Computed values

PdAu3 (I4/mmm, No. 139); DFT (r2SCAN); E_form -0.09 eV/atom; vs measured: PdAu3 (alloy, Fm-3m): formation enthalpy -32 kJ/mol (298 K, direct reaction calorimetry)
RbKMgSnTe4 (P4222, No. 93); DFT-PBEsol; electron effective mass m* 0.24 m_e